{"formula": "Ti4FeRu3", "sg": "Pmmm", "xc": "r²SCAN", "K_0 [GPa]": 209}
{"formula": "cubic Nd₃Au₃Bi₄", "sg": "I-43d, no. 220", "xc": "r2SCAN+rVV10", "K_0 [GPa]": 78}
{"formula": "tetragonal YCoIrSi₂", "sg": "I-4m2, no. 119", "xc": "r²SCAN", "K_0 [GPa]": 171}
{"formula": "monoclinic Y₆GeSi₂S₃", "sg": "C2/m, no. 12", "xc": "r²SCAN", "K_0 [GPa]": 75}
{"formula": "monoclinic RbScGeSe₃", "sg": "P2₁/m, no. 11", "xc": "r2SCAN+rVV10", "K_0 [GPa]": 30}
{"formula": "Y3Ru2Ge3", "sg": "Cmcm", "xc": "r²SCAN", "K_0 [GPa]": 108}
{"formula": "rhombohedral MgMn₄S₈", "sg": "R-3m, no. 166", "xc": "r²SCAN", "K_0 [GPa]": 48}
{"formula": "tetragonal Pd₅HgAs", "sg": "P4/mmm, no. 123", "xc": "r²SCAN", "K_0 [GPa]": 155}
{"formula": "orthorhombic V₆W₅Al", "sg": "Immm, no. 71", "xc": "r²SCAN", "K_0 [GPa]": 239}
{"formula": "ZrRuOsAl", "sg": "F-43m", "xc": "r²SCAN", "K_0 [GPa]": 218}
{"formula": "hexagonal Sr₂PdCuP₂", "sg": "P-6m2, no. 187", "xc": "r²SCAN", "K_0 [GPa]": 76}
{"formula": "SrAuAl2Ge", "sg": "I4mm", "xc": "PET-OMAD-S (machine-learned potential)", "K_0 [GPa]": 71}
{"formula": "orthorhombic LaAsS₃", "sg": "Pna2₁, no. 33", "xc": "r²SCAN", "K_0 [GPa]": 47}
{"formula": "monoclinic Y₂O₃", "xc": "r²SCAN", "K_0 [GPa]": 154, "experiment": "bulk modulus = 159 GPa (powder, pressure-volume equation of state)"}
{"formula": "orthorhombic Tm₂S₃", "sg": "Pnma, no. 62", "xc": "r²SCAN", "K_0 [GPa]": 89}
{"formula": "NbSb3(PO4)6", "sg": "R3", "xc": "r²SCAN", "K_0 [GPa]": 62}
{"formula": "CuMnO2", "sg": "C2/m", "xc": "r2SCAN+U", "K_0 [GPa]": 129, "experiment": "bulk modulus = 116 GPa (monoclinic distorted delafossite, powder, synchrotron XRD in diamond anvil cell)"}
{"formula": "orthorhombic KVTe₂", "sg": "Cmcm, no. 63", "xc": "r²SCAN", "K_0 [GPa]": 36}
{"formula": "BeSnP2", "sg": "I-42d", "xc": "r²SCAN", "K_0 [GPa]": 79}
{"formula": "YScPt4Al2", "sg": "P-6m2", "xc": "r²SCAN", "K_0 [GPa]": 148}
{"formula": "rhombohedral Ba₅Pd₄Cu₄", "sg": "R-3m, no. 166", "xc": "r2SCAN+rVV10", "K_0 [GPa]": 34}
{"formula": "tetragonal TaPd₅Au₂", "sg": "I4/mmm, no. 139", "xc": "r²SCAN", "K_0 [GPa]": 185}
{"formula": "orthorhombic ZrRuGe", "sg": "Ima2, no. 46", "xc": "r²SCAN", "K_0 [GPa]": 193}
{"formula": "Y4RhIn3", "sg": "P4/mmm", "xc": "r²SCAN", "K_0 [GPa]": 70}